tetragonal BaMgPtGe₂ (space group I-4m2)
functional: r2SCAN
imaginary part of the interband dielectric function at 0.5 eV: 43
imaginary part of the interband dielectric function at 0.75 eV: 25
imaginary part of the interband dielectric function at 1 eV: 14
imaginary part of the interband dielectric function at 1.25 eV: 9.2
imaginary part of the interband dielectric function at 1.5 eV: 7.8
imaginary part of the interband dielectric function at 2 eV: 16

BaMnCl4 (space group I41/amd)
functional: HSE06
magnitude of the largest Mn magnetic moment within atomic spheres: 4.34 μB

hexagonal PrPdCd (space group P-62m)
functional: r2SCAN
V/N: 23.3 Å^3/atom
experiment: volume = 22.76 Å³/atom (diffraction)

trigonal MgCdSSe (space group P3m1)
functional: PBEsol
direction-averaged hole mass mh (harmonic mean): 0.497 m₀

LaFeAl4 (space group Pmma)
functional: r2SCAN
V/N: 18.2 Å^3/atom

orthorhombic Hf₃Zn₅ (space group Cmcm)
functional: r2SCAN
5d-projected electron count per Hf site in the occupied bands: 3.6
occupied Hf 5d band centre relative to EF: -1.82 eV
3d-projected electron count per Zn site in the occupied bands: 9.9
occupied Zn 3d band centre relative to EF: -7.38 eV

tetragonal Sc₂ZrPdO (space group P4/mmm)
functional: r2SCAN
formation energy per atom: -1.54 eV per atom

Nd3CuSiS7 (space group P63)
functional: r2SCAN
frequency of the strongest IR mode: 258 1/cm
integrated intensity of the strongest infrared absorption band: 1552 km/mol
total integrated IR intensity: 5232 km/mol
ωLO,max: 567 1/cm

Rb4BeAs2 (space group R-3m)
functional: r2SCAN+rVV10
formation energy per atom: -0.53 eV per atom

Ti₂InC MAX phase
functional: B3LYP
V/N: 15.3 Å^3/atom

monoclinic WRh₄Ir₂Pt₂ (space group C2/m)
functional: r2SCAN
11 component of the elastic stiffness tensor in Voigt notation: 465 GPa
12 component of the elastic stiffness tensor in Voigt notation: 224 GPa
13 component of the elastic stiffness tensor in Voigt notation: 203 GPa
22 component of the elastic stiffness tensor in Voigt notation: 470 GPa
23 component of the elastic stiffness tensor in Voigt notation: 217 GPa
33 component of the elastic stiffness tensor in Voigt notation: 464 GPa

orthorhombic Cu₂MnSiS₄ (space group Pmn2₁)
functional: r2SCAN and PBEsol+U
max. thickness-shear k²: 1.0 %
highest e31,f under substrate clamping: 0.29 C/m²
largest energy harvesting figure of merit e31,f²/ε: 1.0 GPa

TlAuH2Cl8 (space group P-1)
functional: r2SCAN+rVV10
electron m* at 4° relative to the c axis: 0.81 m₀
effective mass mn* for electrons 22° away from [1−10]: 9.8 m₀

TaTe₂(20-1)/WSe₂(0001) stack
functional: r2SCAN+rVV10
remark: this method failed a lab check: work of separation
work of separation: 0.30 J m-2

tetragonal SrRuAgP (space group P4/nmm)
functional: r2SCAN
reflectance (λ = 450 nm): 37 %
reflectance (λ = 550 nm): 42 %
reflectance (λ = 633 nm): 52 %
reflectance (λ = 650 nm): 52 %

monoclinic RbCr₅S₈ (space group C2/m), at 300 K
functional: r2SCAN
median heat-carrier speed in the least thermally conductive direction: 1.8 km/s
median relaxation time τ of the heat carriers in the most thermally resistive direction: 19 ps

trigonal Rb₂W₃O₉(TeO₃) (space group P31c), at 600 K
functional: r2SCAN
median heat-carrier speed in the least thermally conductive direction: 1.2 km/s
median relaxation time τ of the heat carriers in the most thermally resistive direction: 1.6 ps

monoclinic Sc₄Ti₂Si₃N₃ (space group C2/c)
functional: r2SCAN
3d-projected electron count per Sc site in the occupied bands: 1.8
occupied Sc 3d band centre relative to EF: -2.85 eV
3d-projected electron count per Ti site in the occupied bands: 2.7
occupied Ti 3d band centre relative to EF: -2.76 eV
3p-projected electron count per Si site in the occupied bands: 3.0
occupied Si 3p band centre relative to EF: -3.28 eV

trigonal TiSiC₂ (space group P3m1), -3% uniaxial strain along [0001]
functional: GLLB-SC
calculated band gap: 2.14 eV

orthorhombic C₈H₁₃NO₅S (space group Cmc2₁)
functional: r2SCAN+rVV10
me* along a: 4.8 m₀
effective mass of electrons along the crystallographic c axis: 5.3 m₀
electron effective mass along the b axis: 7.7 m₀

rhombohedral RbNa₂NpI₆ (space group R3)
functional: r2SCAN+rVV10
m(Np): 3.86 μB

orthorhombic SiO₂ (silicon(IV) oxide) (space group Ibam), -1.2% uniaxial strain along [100]
functional: r2SCAN
strain energy: 0.319 meV per atom
applied uniaxial stress (σ > 0 for tension): -0.693 GPa

tetragonal ScNbGe (space group P4/nmm)
functional: r2SCAN
scandium electric field gradient (Vzz): -2.54 ×10²¹ V/m²
quadrupole asymmetry parameter for scandium: 0.00
Sc quadrupolar coupling constant CQ (absolute value): 13.5 MHz
maximum scandium nuclear quadrupole resonance (NQR) frequency: 2.90 MHz
niobium electric field gradient (Vzz): 1.16 ×10²¹ V/m²
quadrupole asymmetry parameter for niobium: 0.00

tetragonal Ca₂PtBi (space group P4/mmm)
functional: r2SCAN+rVV10
DOS at EF: 0.28 per eV per atom

rhombohedral RbClO₃ (rubidium chlorate) (space group R3m)
functional: HSE06+D3
formation energy per atom: -0.80 eV per atom
experiment: formation enthalpy = -96.3 kcal/mol, or -0.835 eV/atom (298 K)

monoclinic Fe₂Ni₃ (space group C2/m)
functional: r2SCAN
ωp: 6.16 eV
square root of the mean-square Fermi velocity: 4.94 ×10⁵ m/s
ρ0λ product: 9.22 ×10⁻¹⁶ Ω m²
minimum plasma frequency: 6.01 eV
highest plasma frequency ωp in any direction: 6.26 eV
ρλ product along the best axis: 8.38 ×10⁻¹⁶ Ω m²

La4Cu3Zn (space group Pmm2)
functional: r2SCAN
11 component of the elastic stiffness tensor in Voigt notation: 67.9 GPa
12 component of the elastic stiffness tensor in Voigt notation: 37.3 GPa
13 component of the elastic stiffness tensor in Voigt notation: 48.8 GPa
22 component of the elastic stiffness tensor in Voigt notation: 76.0 GPa
23 component of the elastic stiffness tensor in Voigt notation: 35.5 GPa
33 component of the elastic stiffness tensor in Voigt notation: 76.7 GPa

cubic V₆AuSi (space group Pm-3)
functional: r2SCAN+rVV10
remark: the magnetic order is undecided
magnetic moment per atom: 0.40 μB/atom

Fe4Co3PtNi2 (space group Amm2), neutral Fe vacancy (site 1 of 4), 50-atom cell
functional: PBEsol
average outward displacement of the defect's nearest neighbors: -0.036 Å
displacement d_max of the most displaced host atom: 0.119 Å

tetragonal Zn₂SnSiAs₄ (space group I-42m), at 0.5 GPa
functional: LDA
lowest Γ-point phonon frequency excluding acoustic modes (imaginary reported as negative): 63.98 1/cm

orthorhombic RbBa₃O₂ (space group Cmcm)
functional: r2SCAN
mass density: 2.69 g/cm^3
formation energy with respect to competing phases: 45 meV per atom
cohesive energy: 3.89 eV per atom
total DOS at the Fermi energy: 0.53 per eV per atom

monolayer ZrSe₂ stacked on monolayer HfS₂
functional: HSE06 with r2SCAN's spin-orbit shift
calculated Eg(bottom layer): 2.007 eV
calculated Eg(top layer): 1.075 eV